{"formula": "tetragonal OPt", "xc": "PBEsol", "average linear CTE at 300 K [ppm/K]": 4.658, "Grüneisen coefficient at a temperature of 300 K": 1.165, "heat capacity Cp at 300 K [J/(mol K)]": 38.46, "S_298.15 [J/(mol K)]": 44.32}
{"formula": "cubic AlPtSn", "sg": "F-43m", "xc": "PET-OMAD-S (machine-learned potential)", "average linear CTE at 300 K [ppm/K]": 10.46, "Grüneisen coefficient at a temperature of 300 K": 1.840, "heat capacity Cp at 300 K [J/(mol K)]": 71.94, "S_298.15 [J/(mol K)]": 106.35}
{"formula": "cubic S4Sc3Y", "sg": "Pm-3m", "xc": "PET-OMAD-S (machine-learned potential)", "average linear CTE at 300 K [ppm/K]": 12.18, "Grüneisen coefficient at a temperature of 300 K": 1.840, "heat capacity Cp at 300 K [J/(mol K)]": 182.96, "S_298.15 [J/(mol K)]": 211.44}
{"formula": "zinc blende MgTe", "xc": "PBEsol", "average linear CTE at 300 K [ppm/K]": 3.801, "Grüneisen coefficient at a temperature of 300 K": 0.357, "heat capacity Cp at 300 K [J/(mol K)]": 47.02, "S_298.15 [J/(mol K)]": 77.62, "observed": "MgTe (phase not stated): standard entropy = 74.5 J/(mol K) (298 K)"}
{"formula": "Al2HF5", "sg": "C2", "xc": "r2SCAN", "average linear CTE at 300 K [ppm/K]": 17.15, "Grüneisen coefficient at a temperature of 300 K": 0.721, "heat capacity Cp at 300 K [J/(mol K)]": 135.76, "S_298.15 [J/(mol K)]": 118.00}
{"formula": "tetragonal AlRh", "sg": "P4/mmm", "xc": "r2SCAN", "average linear CTE at 300 K [ppm/K]": 8.286, "Grüneisen coefficient at a temperature of 300 K": 1.911, "heat capacity Cp at 300 K [J/(mol K)]": 45.30, "S_298.15 [J/(mol K)]": 49.34}
{"formula": "rhombohedral CaO3Ti", "sg": "R-3", "xc": "r2SCAN", "average linear CTE at 300 K [ppm/K]": 6.636, "Grüneisen coefficient at a temperature of 300 K": 1.140, "heat capacity Cp at 300 K [J/(mol K)]": 95.65, "S_298.15 [J/(mol K)]": 87.00, "observed": "CaO3Ti (Pnma): linear thermal expansion coefficient = 14.05 10⁻⁶/K (298 to 1273 K), heat capacity = 97.65 J/(mol K) (298.15 K, evaluated compilation); CaO3Ti (orthorhombic perovskite, Pnma): Grüneisen parameter = 1.7 (293 K); CaO3Ti (perovskite, Pnma): standard entropy = 93.722 J/(mol K) (298 K)"}
{"formula": "tetragonal BCuS2", "sg": "I-42d", "xc": "PBEsol", "average linear CTE at 300 K [ppm/K]": 7.070, "Grüneisen coefficient at a temperature of 300 K": 1.152, "heat capacity Cp at 300 K [J/(mol K)]": 78.28, "S_298.15 [J/(mol K)]": 81.16}
{"formula": "cubic IrNb6Ru", "sg": "Pm-3", "xc": "r2SCAN", "average linear CTE at 300 K [ppm/K]": 5.365, "Grüneisen coefficient at a temperature of 300 K": 1.580, "heat capacity Cp at 300 K [J/(mol K)]": 192.80, "S_298.15 [J/(mol K)]": 256.80}
{"formula": "orthorhombic InS", "sg": "Pnnm", "xc": "PET-OMAD-S (machine-learned potential)", "average linear CTE at 300 K [ppm/K]": 15.19, "Grüneisen coefficient at a temperature of 300 K": 0.673, "heat capacity Cp at 300 K [J/(mol K)]": 47.00, "S_298.15 [J/(mol K)]": 71.32, "observed": "heat capacity = 49.5 J/(mol K), standard entropy = 67 J/(mol K) (298.15 K)"}
{"formula": "zinc blende AlN", "xc": "PBEsol", "average linear CTE at 300 K [ppm/K]": 3.089, "Grüneisen coefficient at a temperature of 300 K": 0.776, "heat capacity Cp at 300 K [J/(mol K)]": 30.58, "S_298.15 [J/(mol K)]": 20.58, "observed": "AlN (P63mc): standard entropy = 20.2 J/(mol K) (single crystal, 298 K); AlN (wurtzite, P63mc): linear thermal expansion coefficient = 4 10⁻⁶/K, heat capacity = 29.8 J/(mol K)"}
{"formula": "xenotime YPO4", "sg": "I41/amd", "xc": "PET-OMAD-S (machine-learned potential)", "average linear CTE at 300 K [ppm/K]": 4.669, "basal-plane linear expansion coefficient α⊥ at 300 K [ppm/K]": 4.259, "αc at 300 K [ppm/K]": 5.490, "Grüneisen coefficient at a temperature of 300 K": 0.826, "heat capacity Cp at 300 K [J/(mol K)]": 101.22, "S_298.15 [J/(mol K)]": 94.68, "observed": "linear thermal expansion coefficient = 6.2 10⁻⁶/K (zircon, 293 to 1273 K, dilatometer), linear thermal expansion coefficient = 6 10⁻⁶/K (zircon, along c, 293 to 1293 K, high-temperature XRD), heat capacity = 99.24 J/(mol K) (298.15 K, experimental value quoted from Gavrichev et al. 2010), standard entropy = 93.84 J/(mol K) (298.15 K, experimental value quoted from Gavrichev et al. 2010)"}
{"formula": "cubic NTi", "sg": "F-43m", "xc": "PBEsol", "average linear CTE at 300 K [ppm/K]": 3.312, "Grüneisen coefficient at a temperature of 300 K": 0.816, "heat capacity Cp at 300 K [J/(mol K)]": 37.42, "S_298.15 [J/(mol K)]": 33.00, "observed": "NTi (NaCl type, Fm-3m): standard entropy = 7.24 cal/(mol K) (298 K); NTi (rock-salt, Fm-3m): heat capacity = 37.07 J/(mol K) (298 K); NTi (δ, Fm-3m): linear thermal expansion coefficient = 9.35 10⁻⁶/K (293 to 1273 K)"}
{"formula": "tetragonal BiO8ScV2", "sg": "I-4m2", "xc": "PET-OMAD-S (machine-learned potential)", "average linear CTE at 300 K [ppm/K]": 6.602, "basal-plane linear expansion coefficient α⊥ at 300 K [ppm/K]": 2.666, "αc at 300 K [ppm/K]": 14.47, "Grüneisen coefficient at a temperature of 300 K": 1.042, "heat capacity Cp at 300 K [J/(mol K)]": 230.4, "S_298.15 [J/(mol K)]": 260.4}
{"formula": "Ru2AlGa", "sg": "P4/mmm", "xc": "r2SCAN", "average linear CTE at 300 K [ppm/K]": 8.690, "Grüneisen coefficient at a temperature of 300 K": 2.039, "heat capacity Cp at 300 K [J/(mol K)]": 94.84, "S_298.15 [J/(mol K)]": 113.68}
{"formula": "CsCl-type AlRu", "xc": "PET-OMAD-S (machine-learned potential)", "average linear CTE at 300 K [ppm/K]": 8.213, "Grüneisen coefficient at a temperature of 300 K": 1.800, "heat capacity Cp at 300 K [J/(mol K)]": 44.98, "S_298.15 [J/(mol K)]": 51.16}
{"formula": "trigonal Be6OTe5", "sg": "P31m", "xc": "PET-OMAD-S (machine-learned potential)", "average linear CTE at 300 K [ppm/K]": 8.177, "Grüneisen coefficient at a temperature of 300 K": 0.961, "heat capacity Cp at 300 K [J/(mol K)]": 241.9, "S_298.15 [J/(mol K)]": 286.1}
{"formula": "gamma-MoC", "sg": "P-6m2", "xc": "PBEsol", "average linear CTE at 300 K [ppm/K]": 3.758, "Grüneisen coefficient at a temperature of 300 K": 1.476, "heat capacity Cp at 300 K [J/(mol K)]": 34.86, "S_298.15 [J/(mol K)]": 26.44, "observed": "MoC (phase not stated): linear thermal expansion coefficient = 5.95 10⁻⁶/K (273 to 1073 K), heat capacity = 30.9 J/(mol K) (298.15 K), standard entropy = 34.309 J/(mol K) (298 K)"}
{"formula": "EuGe2-type CaSi2", "xc": "r2SCAN", "average linear CTE at 300 K [ppm/K]": 10.63, "Grüneisen coefficient at a temperature of 300 K": 1.135, "heat capacity Cp at 300 K [J/(mol K)]": 67.08, "S_298.15 [J/(mol K)]": 78.06}
{"formula": "PtSi2", "sg": "Fm-3m", "xc": "r2SCAN", "average linear CTE at 300 K [ppm/K]": 8.335, "Grüneisen coefficient at a temperature of 300 K": 1.827, "heat capacity Cp at 300 K [J/(mol K)]": 67.62, "S_298.15 [J/(mol K)]": 79.65}
{"formula": "orthorhombic CdTe", "sg": "Cmc21", "xc": "PBEsol", "average linear CTE at 300 K [ppm/K]": 3.918, "Grüneisen coefficient at a temperature of 300 K": 0.412, "heat capacity Cp at 300 K [J/(mol K)]": 48.78, "S_298.15 [J/(mol K)]": 95.80, "observed": "CdTe (F-43m): standard entropy = 100.4 J/(mol K) (298 K); CdTe (cubic, F-43m): heat capacity = 49.2 J/(mol K) (300 K); CdTe (zincblende, F-43m): linear thermal expansion coefficient = 5.1 10⁻⁶/K (300 K), Grüneisen parameter = -0.85 (low-temperature limit, from thermal expansion)"}
{"formula": "Mg2AgPtSb2", "sg": "P-4m2", "xc": "PET-OMAD-S (machine-learned potential)", "average linear CTE at 300 K [ppm/K]": 12.00, "Grüneisen coefficient at a temperature of 300 K": 1.409, "heat capacity Cp at 300 K [J/(mol K)]": 145.20, "S_298.15 [J/(mol K)]": 225.90}
{"formula": "cubic CuGaY2", "sg": "Fm-3m", "xc": "r2SCAN", "average linear CTE at 300 K [ppm/K]": 12.24, "Grüneisen coefficient at a temperature of 300 K": 1.452, "heat capacity Cp at 300 K [J/(mol K)]": 100.12, "S_298.15 [J/(mol K)]": 172.44}
{"formula": "Ta2WN3", "sg": "R32", "xc": "PET-OMAD-S (machine-learned potential)", "average linear CTE at 300 K [ppm/K]": 5.417, "Grüneisen coefficient at a temperature of 300 K": 1.770, "heat capacity Cp at 300 K [J/(mol K)]": 117.48, "S_298.15 [J/(mol K)]": 115.08}